Computed values

Q: What does r²SCAN+rVV10 give for NbSe2I2 in C2/m?
A: The exfoliation energy is 14.3 meV Å⁻², the per-atom exfoliation energy is 62 meV atom⁻¹ and the monolayer ionization potential is 5.47 eV.

Task: estimate the r²SCAN+U result for V(PO<sub>4</sub>)(OH) in C2/c, #15.
Answer: energy above the hull (EAH) 0.0 meV atom⁻¹ and density 3.30 g/cm3

Q: What does r²SCAN+rVV10 give for Yb<sub>2</sub>Cu<sub>3</sub>(TeO<sub>3</sub>)<sub>4</sub>Cl<sub>4</sub> in P-1, #2?
A: The net moment μ<sub>net</sub> of the free-standing layer is 1 μB per formula unit, the geometric thickness of one layer (without vdW radii) is 7.82 Å, the stacking period per layer in the parent crystal is 9.03 Å and the shortest interlayer contact is 3.05 Å.

Task: estimate the r2SCAN result for VS in P6<sub>3</sub>/mmc, #194 (remark: With all its spins parallel, the crystal lies 622 meV per spin above this order in r2SCAN, which is far more than in the model. So its spins don't follow the model, and none of these values can be relied on).
Answer: asymptotic Curie temperature -851 K

Q: What does r2SCAN give for Ca<sub>2</sub>Ag<sub>3</sub>Sn<sub>4</sub> in Fmmm, #69?
A: The spectral width of the indefinite-permittivity range is 0.00 eV and the average interband dielectric loss factor ε″ over the 800–2500 nm band is 54.

Task: estimate the r2SCAN result for KRhF<sub>6</sub> in R-3, #148.
Answer: maximum spin moment within an atomic sphere 1.00 μ_B

Task: estimate the r²SCAN+SOC result for ScLaRu<sub>2</sub>Sn<sub>2</sub> in P4mm, #99.
Answer: calculated E<sub>g</sub> 0.00 eV

Task: estimate the r2SCAN result for Rb<sub>3</sub>AgMo<sub>2</sub>O<sub>8</sub> in P-3m1, #164.
Answer: Rb 4p orbital occupancy per atom 6.0, occupied Rb 4p band centre relative to the VBM -9.35 eV, Ag 4d orbital occupancy per atom 9.9, occupied Ag 4d band centre relative to the VBM -0.99 eV, Mo 4d orbital occupancy per atom 3.5 and occupied Mo 4d band centre relative to the VBM -4.22 eV

Task: estimate the r²SCAN with HSE06 band edges result for the point defect Mg<sub>La</sub> in La<sub>3</sub>Mo<sub>4</sub>O<sub>16</sub>F in P-1, #2 (2i, frac. coords. 0.22 0.72 0.38, growth conditions minimizing the defect's E<sub>form</sub>) (remark: further charges may be stable).
Answer: E<sub>form</sub> at the VBM (q = 0) 3.00 eV and E<sub>form</sub> at the VBM (q = -1) 4.28 eV

Task: estimate the r2SCAN result for PbO in Pm-3m, #221.
Answer: average volume per atom 16.1 Å³ per atom
In the lab, PbO (P4/nmm) shows a volume of 19.65 Å³/atom (30 K, diffraction).

Task: estimate the r²SCAN with HSE06 band edges result for the point defect Li<sub>Hg</sub> in CuHg<sub>2</sub>BS<sub>4</sub> in I-4, #82 (Wyckoff position 2c at (0, 0.5, 0.25)).
Answer: transition level ε(0/1-) measured from the VBM 0.03 eV and transition level ε(0/1-) measured down from the CBM 1.23 eV

Task: estimate the HSE06 result for holes trapped by the film itself in HfSiNO glass (atomic ratio Hf:Si:N:O = 18.2:18.2:18.2:45.5) (avg. over sites) (remark: this method missed its lab check in oxides; a learned potential made the glass).
Answer: unrelaxed charge transition level from E<sub>VBM</sub>, +1 → 0 in the +1 geometry 1.99 eV and unrelaxed charge transition level, energy below E<sub>CBM</sub>, +1 → 0 in the +1 geometry 2.39 eV

Q: What does r²SCAN+rVV10 give for C<sub>6</sub>H<sub>15</sub>AgF<sub>6</sub>N<sub>3</sub>P in P-1, #2?
A: The hole effective mass along the a axis is 0.92 mₑ.

Q: What does HSE06 give for SrCa3Te2S2 in Cmmm (-0.75% biaxial strain in the (001) plane)?
A: The calculated direct band gap is 2.663 eV.

Q: What does r2SCAN give for MgMn<sub>2</sub>S<sub>4</sub> in Imma, #74?
A: The net spin moment is 0.00 μB per atom.

Q: What does r²SCAN+rVV10 give for Sr<sub>2</sub>N in R-3m, #166?
A: The energy barrier for interlayer sliding is 0.64 meV Å⁻² and the interlayer slip barrier (harder-to-shear interface if there are two) is 0.64 meV Å⁻².